DFT results

Calculations on Br6Mn15O20 in Fm-3m, No. 225 with r²SCAN+U yield a Vzz at the Br nucleus of -3.47 ×10²¹ V/m², a bromine electric field gradient (EFG) asymmetry parameter of 0.00, a modulus of the bromine nuclear quadrupole coupling e²Qq/h of 25.9 MHz and a highest Br NQR frequency of 12.9 MHz. With r2SCAN, we obtain for the Ag-Zn compound Ag2Zn in I4/mmm, No. 139 a single-crystal elastic constant C11 of 148 GPa, a single-crystal elastic constant C12 of 72.3 GPa, a single-crystal elastic constant C13 of 99.8 GPa, a single-crystal elastic constant C33 of 110 GPa, a single-crystal elastic constant C44 of 53.3 GPa and a single-crystal elastic constant C66 of 19.8 GPa. With HSE06, we obtain for a Te monovacancy neighboring a Te monovacancy in zincblende CdTe a metastable (4+/3+) thermodynamic transition level above the valence band edge of 0.63 eV, a metastable (4+/3+) thermodynamic transition level below the conduction band edge of 0.89 eV, a metastable (3+/2+) thermodynamic transition level above the valence band edge of 0.10 eV, a metastable (3+/2+) thermodynamic transition level below the conduction band edge of 1.41 eV, a metastable (2+/+) thermodynamic transition level above the valence band edge of 1.39 eV and a metastable (2+/+) thermodynamic transition level below the conduction band edge of 0.12 eV. With r²SCAN+rVV10, we obtain for Co(NH3)3(CN)3 in R-3, No. 148 a V/N of 9.3 Å^3/atom. When it is measured, the volume is 9.75 Å³/atom (diffraction).